Calculated properties

r²SCAN run on Mg3Ba2 (space group Fdd2) finished: 5p orbital population per Ba atom (occupied states) = 6.0, EF-referenced center of mass of the occupied Ba 5p partial DOS = -14.44 eV
r²SCAN run on CoCuSe6 (space group P-1) finished: imaginary part of the interband dielectric function at 3 eV = 12, imaginary part of the interband dielectric function at 5 eV = 5.3
r²SCAN run on L10 FePd (space group P4/mmm), (100) surface finished: γ_surf = 1.9 J/m^2
r²SCAN run on Al5Rh (space group I4/mcm) finished: C11 = 178 GPa, C12 = 53.6 GPa, C13 = 75.2 GPa, C33 = 260 GPa, C44 = 32.2 GPa, C66 = 58.1 GPa
r²SCAN run on Cu5Au6Al (space group P2/m) finished: imaginary part of the interband dielectric function at 3 eV = 7.7, imaginary part of the interband dielectric function at 5 eV = 5.0
HSE06 run on alpha-Al2O3 (space group R-3c), Hf on Al's site next to interstitial H finished: E(0/+2) - E_VBM = 4.28 eV, E_CBM - E(0/+2) = 3.83 eV, E(−1/0) - E_VBM = 7.54 eV, E_CBM - E(−1/0) = 0.56 eV, E(−2/−1) - E_VBM = 7.94 eV, E_CBM - E(−2/−1) = 0.16 eV
r2SCAN+rVV10 run on Bi2Sr4O (space group I4mm) finished: convex hull distance ΔE_hull = 0.0 meV per atom, atomization energy per atom = 3.98 eV per atom, ρ = 5.96 g/cm³, formation enthalpy with spin-orbit coupling = -1.719 eV per atom
GW (G0W0 from PBEsol) run on BaLaNO (space group Pca21) finished: computed band gap = 1.6 eV
r2SCAN with HSE06 band edges run on SnMgAg2S4 (space group I-4), V_Ag, on the 2c site with fractional coordinates (0, 0.5, 0.25) (remark: further charges may be stable) finished: E(−1/0) - E_VBM = 0.20 eV, E_CBM - E(−1/0) = 1.73 eV
PET-MAD-S 1.6 (machine-learned potential) run on half-Heusler IrNbGe finished: bulk modulus K = 167 GPa
r²SCAN run on Cr5ZrP3 (space group P21/m) finished: C44 = 122 GPa, C55 = 112 GPa, C66 = 108 GPa, C15 = -2.5 GPa, C25 = 5.9 GPa, C35 = -4.3 GPa
r2SCAN+D3(BJ) run on C5H8F4N2O (space group C2/c), (001) in-plane biaxial strain of -0.75% finished: volume = 9 Å³/atom [measured: unstrained C5H8F4N2O (C2/c): volume = 9.04 Å³/atom (93 K, diffraction)]
r²SCAN run on Mn2ScB4 (space group Immm) finished: ρλ figure of merit along the worst transport axis = 55.3 ×10⁻¹⁶ Ω m²
r2SCAN+rVV10 run on C7H8N6O2S (space group P-1) finished: C44 = 11.0 GPa, C55 = 12.0 GPa, C66 = 11.7 GPa, C14 = -3.9 GPa, C15 = -8.1 GPa, C16 = 6.2 GPa
r2SCAN+rVV10 run on cubic CdSe(110) on tetragonal Ga2AsP(112) [zincblende (110)] finished: W_sep = 0.58 J/m^2, smallest cross-interface atomic separation = 2.28 Å, interface dipole potential = -0.04 eV
GGA-PBEsol run on CuCoTi (space group I4mm), pressurized to 7.5 GPa (remark: doubtful: a reported test of magnetic order or of stability may not show what is said of it) finished: max. atomic spin moment ms = 0.330 μ_B
r²SCAN run on Pb2SnHg3As3Sb3 (space group Cm) finished: mean distance d_avg of the 4 nearest atoms from the Hg site = 2.741 Å
r2SCAN+rVV10 with HSE06 band edges run on cubic InP(110)/cubic TiPtGe(110) heterointerface finished: valence band step from TiPtGe to InP = -1.06 eV, conduction band step from TiPtGe to InP = -1.18 eV
r²SCAN run on AlZnCu4Hf2 (space group P-3m1) finished: C11 = 242 GPa, C12 = 102 GPa, C13 = 85.4 GPa, C33 = 265 GPa, C44 = 64.8 GPa, C14 = 0.9 GPa
r2SCAN+rVV10 run on CuAsTe3 (space group Cmc21) finished: formation energy from the elements = 0.0 eV per atom
r2SCAN shifted to the HSE06 gap run on Cu4Gd4Cs2S9 (space group C2/m) finished: computed optical absorption onset relative to Eg = 0.89 eV, direct absorption onset at α = 10 μm⁻¹ = 2.96 eV, direct contribution to the absorption coefficient at 589 nm = 0.21 per μm, ideal PCE at 0.5 μm absorber thickness (direct transitions only) = 10.2 %
r2SCAN+U+rVV10 run on CrFeO2Br2 (space group Pmm2) finished: volume = 18 Å³/atom
r²SCAN run on ScMgZrAg (space group P4mm) finished: bulk modulus K = 70 GPa
r2SCAN with HSE06 band edges run on SiP2O7 (space group P63/m), substitutional vanadium on the Si site finished: emission linewidth at 300 K for electron capture by the 0 charge state = 0.81 eV